Calculated properties

| Crystal | Space group | System | Functional | Remark | Result | expt. |
|---|---|---|---|---|---|---|
| La<sub>3</sub>BiS<sub>2</sub> | #164 | - | r2SCAN+rVV10 | - | calculated electronic band gap E<sub>g</sub> with SOC included 0.00 eV | - |
| CaY2Al2 | P4/mbm | - | r2SCAN | - | hyperbolic spectral bandwidth Δ(ħω) 0.00 eV; avg. Im ε<sub>inter</sub> for λ from 800 to 2500 nm 32 | - |
| Y<sub>4</sub>TiO<sub>4</sub>Se<sub>4</sub> | #12 | - | r2SCAN + SOC | The undoped crystal's own electrons and holes change the coefficient by 10 μV/K or more up to 10¹⁸ per cm³ at 600 K and up to 10²⁰ at 900 K, and the second set's often at heavier doping and lower temperature too. Those values, of which some even have their sign reversed, hang on the gap, and on giving electrons and holes the same relaxation time. r2SCAN usually makes a gap too narrow. HSE06 gives these bands a gap of 1.18 eV | Seebeck coefficient S of the undoped material at 300 K -116 uV/K; Seebeck coefficient S of the undoped material at 600 K -161 uV/K; Seebeck coefficient S of the undoped material at 900 K -146 uV/K | - |
| molybdenum mononitride | #194 | ε_[0001] = +1.5%, uniaxial | r2SCAN | - | V/N 10.1 A^3/atom | unstrained MoN (P63mc): volume 10.01 Å³/atom (diffraction) |
| P6<sub>3</sub>/mmc InSe(0001) on a Cmcm Al<sub>2</sub>TiO<sub>5</sub>(010) substrate | - | - | r2SCAN+rVV10 with HSE06 band edges | - | VBO (InSe − Al<sub>2</sub>TiO<sub>5</sub>) 3.37 eV; CBO (InSe − Al<sub>2</sub>TiO<sub>5</sub>) -0.23 eV | - |
| CdPbGePAs | #1 | - | PET-OMAD-S (machine-learned potential) | - | V/N 24.3 A^3/atom | - |
| Sc<sub>4</sub>Sb<sub>2</sub>S<sub>9</sub> | #12 | - | r2SCAN+rVV10 | - | E<sub>f</sub> -1.54 eV per atom | - |
| MoFe<sub>4</sub>Ni | #216 | - | r2SCAN | - | average Bader volume of Mo 15.0 Å3; average Bader volume of Fe 11.2 Å3; average Bader volume of Ni 12.7 Å3 | - |
| Cs<sub>5</sub>AuO<sub>2</sub>(CO<sub>3</sub>) | #25 | - | r2SCAN+rVV10 | - | energy offset between the first and second valence bands 0.06 eV | - |
| Au<sub>5</sub>ZnBi | #123 | - | r2SCAN | - | interband part of Im ε(ω) at a photon energy of 3 eV 7.4; interband part of Im ε(ω) at a photon energy of 5 eV 4.9 | - |
| Rb<sub>2</sub>Hg<sub>2</sub>Te<sub>2</sub>S | #12 | - | r2SCAN+rVV10 | - | Te 5p orbital occupancy per atom 5.0; DOS-weighted average of E − E<sub>VBM</sub> over occupied Te 5p states -1.71 eV; S 3p orbital occupancy per atom 5.3; DOS-weighted average of E − E<sub>VBM</sub> over occupied S 3p states -1.40 eV | - |
| CsCl-type CsI | Pm-3m | - | revPBE+D3 | - | orientation-averaged shear modulus G 6.74 GPa; aggregate Young's modulus 16.6 GPa; isotropic transverse contraction ratio 0.230; elastic constant C<sub>11</sub> 21.5 GPa; elastic constant C<sub>12</sub> 4.6 GPa; elastic constant C<sub>13</sub> 4.6 GPa | shear modulus 7.3 GPa (CsCl type), Young's modulus 18 GPa (cubic, 293 K, polycrystal average from single-crystal data), Poisson's ratio 0.27 (cubic, 293 K, polycrystal average from single-crystal data), C11 24.62 GPa (CsCl type, single crystal, 286 K), C12 6.59 GPa (CsCl type, single crystal, 286 K) |
| TiRu<sub>2</sub>Sn | #225 | constrained to the ZrRu<sub>2</sub>Sn lattice | optPBE-vdW | - | lowest q = 0 optical phonon frequency ν<sub>opt</sub> (minus sign if imaginary) 156.6 cm-1 | - |
| Cd<sub>2</sub>SnAs<sub>4</sub> | #62 | at T = 600 K | r2SCAN+rVV10 | - | lattice heat conductivity 1.3 W/m·K; isotopically pure lattice thermal conductivity 1.3 W/m·K; lattice thermal conductivity κ<sub>L</sub> for 100 nm grains 0.85 W/m·K; thermal diffusivity α (lattice only) 0.79 mm²/s; isochoric volumetric heat capacity 1.59 MJ/(m³ K); heat-capacity-weighted anharmonic linewidth-to-frequency ratio in percent 4.3 | - |
| Li5NiOF5 | P4/mmm | - | HSE06 | - | size of the largest magnetic moment inside any nickel atomic sphere 1.69 μB | - |
| HfCu2Zn3 | P6/mmm | - | r2SCAN | - | PDOS(E<sub>F</sub>) of hafnium 5d orbitals per eV per atom of Hf 0.78; PDOS(E<sub>F</sub>) of copper 3d orbitals per eV per atom of Cu 0.083; PDOS(E<sub>F</sub>) of zinc 3d orbitals per eV per atom of Zn 0.008 | - |